Calculations on Ta3Mo5 (space group Im-3m) (on the lattice of V3Mo5) with r²SCAN yield a resistivity ρ at 300 K of 3.2 μΩ-cm.
With GGA-PBEsol, we obtain for RhGe2 (space group No. 58) a resistivity ρ at 300 K of 24.4 μΩ-cm.
With r²SCAN, we obtain for ScGeSe (space group No. 129) a resistivity ρ at 300 K of 24.0 μΩ-cm.
Calculations on L21 MnRu2Si with GGA-PBEsol yield a resistivity ρ at 300 K of 35.0 μΩ-cm.
Calculations on Cd3Ca (space group No. 221) with GGA-PBEsol (remark: doubtful) yield a resistivity ρ at 300 K of 16.5 μΩ-cm.
With GGA-PBEsol, we obtain for WZr2Ge2Si4 (space group No. 21) (lattice fixed to that of Ta2WGe2Si4) a resistivity ρ at 300 K of 14.6 μΩ-cm.
With r²SCAN, we obtain for Ta2TiAl9 (space group Fmmm) a resistivity ρ at 300 K of 20.3 μΩ-cm.
Calculations on Sn4AgPd (space group No. 123) with GGA-PBEsol yield a resistivity ρ at 300 K of 16.2 μΩ-cm.
With PBEsol + SOC, we obtain for SnPt2Y (space group No. 194) a resistivity ρ at 300 K of 21.0 μΩ-cm.
With r²SCAN, we obtain for CuRuNb (space group No. 107) a resistivity ρ at 300 K of 61.0 μΩ-cm.
Calculations on SbGeSi6 (space group R3) with r²SCAN yield a resistivity ρ at 300 K of 68.7 μΩ-cm.
Calculations on AlW2C (space group No. 194) (lattice fixed to that of Ti2AlC) with GGA-PBEsol yield a resistivity ρ at 300 K of 36.3 μΩ-cm.
With r²SCAN, we obtain for AlNaSi (space group No. 129) a resistivity ρ at 300 K of 140.0 μΩ-cm. Measurements on it find a resistivity of 19700 μΩ cm (tetragonal anti-PbFCl type, along c, 300 K, electrical transport).
Calculations on InCu2Hf (space group No. 225) with GGA-PBEsol (remark: doubtful: two programs disagree under PBEsol) yield a resistivity ρ at 300 K of 12.8 μΩ-cm.
Calculations on LaIn2 (space group Imma) with r²SCAN yield a resistivity ρ at 300 K of 87.8 μΩ-cm.
With r²SCAN, we obtain for AlAu2Cd (space group No. 123) a resistivity ρ at 300 K of 11.9 μΩ-cm.
With r²SCAN, we obtain for Zr5C3As2 (space group No. 166) a resistivity ρ at 300 K of 35.0 μΩ-cm.
With GGA-PBEsol, we obtain for RuTa3 (space group No. 225) a resistivity ρ at 300 K of 8.5 μΩ-cm.
With r²SCAN, we obtain for Sc5SbTe4 (space group No. 166) a resistivity ρ at 300 K of 42.4 μΩ-cm.
Calculations on V3ZnC2 (space group P63/mmc) with GGA-PBEsol yield a resistivity ρ at 300 K of 33.1 μΩ-cm.
With r²SCAN, we obtain for Ni3Si (space group Pm-3m) a resistivity ρ at 300 K of 36.0 μΩ-cm. As measured, it has a resistivity of 93 μΩ cm (293 K).
Calculations on β-diniobium carbide with r²SCAN yield a resistivity ρ at 300 K of 37.0 μΩ-cm. In the lab, Nb2C (hcp, P63/mmc) shows a resistivity of 65 μΩ cm (298 K).
Calculations on rhombohedral nickel carbide with GGA-PBEsol yield a resistivity ρ at 300 K of 26.1 μΩ-cm.
Calculations on Zn3Y (space group No. 62) with r²SCAN yield a resistivity ρ at 300 K of 36.0 μΩ-cm.